r2SCAN+D3(BJ) predicts that C$_{10}$H$_{12}$N$_2$O$_8$Te$_2$ (#2) (remark: doubtful) has an electron effective mass m* of 2.42 m₀.
r2SCAN+rVV10 gives RbSrHgCl$_5$ (#15) an absolute value of eQV_zz/h at the strontium nucleus of 45.8 MHz and a highest NQR transition frequency for Sr of 7.64 MHz.
r2SCAN+rVV10 gives C$_{11}$H$_{11}$F$_2$NO$_3$ (#4) an energy above the convex hull of 227 meV/atom, a cohesive energy (E$_{coh}$) of 4.94 eV atom⁻¹ and a density of 1.55 g/cm³.
DFT (r2SCAN) predicts that vacancy-ordered double perovskite Rb$_2$SnCl$_6$ (#225) (remark: without LO-TO splitting) has a highest phonon wavenumber at q = 0 (without LO–TO splitting) of 308 cm^-1. Experimentally, it has a highest zone-centre phonon of 318 cm⁻¹ (at room temperature, by Raman spectroscopy, on small crystals).
r2SCAN+U gives LaCr2CmO6 (Pmc21) a largest sphere-integrated spin magnetisation of 6.41 μB, a mean spin splitting ⟨ΔE$_s$⟩ of the filled bands (topmost 1 eV) of 0.022 eV, an average spin splitting within 1 eV above the conduction band minimum of 0.015 eV and an energy by which the best altermagnetic configuration is favored over the best non-altermagnetic one of 1.5 meV per magnetic atom.
r2SCAN+D3(BJ) predicts that a two-dimensional (2D) nanosheet of VTeI (#11) (2-layer slab) has a cleaving energy of 0.3 J/m^2.
DFT (r2SCAN) predicts that MnFe$_3$Ga$_2$ (#15) has an EFG tensor eigenvalue V$_{zz}$ for Mn of -0.81 ×10²¹ V/m², a Mn-site field-gradient asymmetry parameter of 0.57, an absolute value of eQV_zz/h at the manganese nucleus of 6.49 MHz and a highest NQR transition frequency for Mn of 1.85 MHz.
r2SCAN+rVV10 gives TlCu$_2$SnCl$_8$ (#2) a density-of-states mass of conduction electrons of 13 m₀, a 300 K effective density of conduction-band states N$_C$ of 1.2e+21 cm^-3, an energy separation to the next conduction band of the same spin of 1.49 eV, an effective hole mass of 5.9 m₀, a DOS effective mass m*$_{DOS}$ (holes) of 5.3 m₀ and a N$_v$ at 300 K of 3e+20 cm^-3.